Within r2SCAN meta-GGA, Ca3Zn4Ge2 (C2/m) is found to have an E_hull of 20 meV per atom, a cohesive energy of 2.71 eV per atom, a density of states at the Fermi level of 0.29 per eV per atom, an unrenormalized Sommerfeld coefficient γ0 of 6.03 mJ/(mol K²) and a D_calc of 4.56 g/cm^3.
Within GGA-PBEsol, trigonal CuInSe₂ (copper indium selenide) (#156) is found to have a S_298.15 of 162.84 J/(mol K). When CuInSe2 (I-42d) is measured, the standard entropy is 158.2 J/(mol K) (298.15 K, adiabatic calorimetry).